Calculations on CoMnS2 in No. 186 with r²SCAN yield a V/N of 20 Å^3/atom.
Calculations on V2Al in I4/mmm with r²SCAN yield a V/N of 14 Å^3/atom.
Calculations on W7Nb in No. 200 with PET-OMAD-S (machine-learned potential) yield a V/N of 16 Å^3/atom.
With r2SCAN+U, we obtain for Cs3NiGeO5 in No. 9 a V/N of 22 Å^3/atom.
Calculations on Ni3RhAl4 in No. 229 with LAK yield a V/N of 13 Å^3/atom.
With r²SCAN, we obtain for RaBaHf2O6 in No. 123 a V/N of 15 Å^3/atom.
With GGA-PBEsol, we obtain for Hf3TiNi4Sn4 in No. 215 a V/N of 18 Å^3/atom.
Experimentally, TiO (C2/m) has a volume of 10.80 Å³/atom (diffraction). Calculations on monoclinic TiO in No. 12 (non-spin-polarized) with r2SCAN+U yield a V/N of 11 Å^3/atom.
Calculations on GeSi3 in No. 42 with SCAN yield a V/N of 22 Å^3/atom.
Calculations on NbW3 in No. 221 with r²SCAN yield a V/N of 17 Å^3/atom.
With LDA, we obtain for Ga2PSb in No. 122 a V/N of 23 Å^3/atom.
With GGA-PBE, we obtain for Y2O2(CN2) in No. 194 a V/N of 14 Å^3/atom.
With r²SCAN, we obtain for Zr3Te2 in No. 139 a V/N of 27 Å^3/atom.
With r2SCAN+rVV10, we obtain for Y3O4Cl in No. 166 a V/N of 15 Å^3/atom.
With GGA-PBE, we obtain for WCS in No. 12 (at 2.5 gigapascals) a V/N of 12 Å^3/atom.
With GGA-PBEsol, we obtain for Al2PAs in No. 115 (biaxially strained by +2% in the (001) plane) a V/N of 22 Å^3/atom.
Calculations on RbMnFeF6 in No. 74 with r2SCAN+U yield a V/N of 16 Å^3/atom.
Calculations on TlLuSe2 in No. 166 with r2SCAN+rVV10 yield a V/N of 27 Å^3/atom.
In experiments on KZnF3 (Pm-3m) at ambient pressure, the volume is 13.29 Å³/atom (diffraction). Calculations on perovskite KZnF3 in No. 221 (at 12 gigapascals) with PW91 yield a V/N of 12 Å^3/atom.
In experiments on NbB (Cmcm), the volume is 11.39 Å³/atom (diffraction). Calculations on CrB-type NbB in No. 63 with GGA-PBE yield a V/N of 11 Å^3/atom.
In experiments on AlAsO4 (P3121), the volume is 13.66 Å³/atom (diffraction). Calculations on AlAsO4 in P3121 with r²SCAN yield a V/N of 14 Å^3/atom.
Experiment gives Sn (I41/amd) at ambient pressure a volume of 27.06 Å³/atom (298 K, diffraction). Calculations on beta-Sn (at 8 gigapascals) with PW91 yield a V/N of 26 Å^3/atom.
With r2SCAN+U, we obtain for Li3Fe2InO6 in C2/m a V/N of 10 Å^3/atom.
Calculations on NbMoN in No. 129 with optB86b-vdW yield a V/N of 12 Å^3/atom.
Calculations on ZnAlSbSe in Pmn21 with HSE yield a V/N of 26 Å^3/atom.
In the lab, unstrained BAs (F-43m) shows a volume of 13.63 Å³/atom (diffraction). With MS2, we obtain for cubic BAs in F-43m (+1.6% biaxial strain in the (111) plane) a V/N of 14 Å^3/atom.
Calculations on Cs2LiPO4 in Cmc21 with r2SCAN+rVV10 yield a V/N of 17 Å^3/atom.
With r2SCAN+rVV10, we obtain for GdBi2I4Br in No. 11 a V/N of 39 Å^3/atom.
Calculations on KLiAl2S4 in No. 82 with GGA-PBEsol yield a V/N of 22 Å^3/atom.
With GGA-PBE, we obtain for Al2B2P2O11 in No. 44 a V/N of 22 Å^3/atom.
Calculations on TmMg5Tl3 in Amm2 with r²SCAN yield a V/N of 24 Å^3/atom.
Calculations on NaGaTe2 in No. 122 with r2SCAN+rVV10 yield a V/N of 33 Å^3/atom.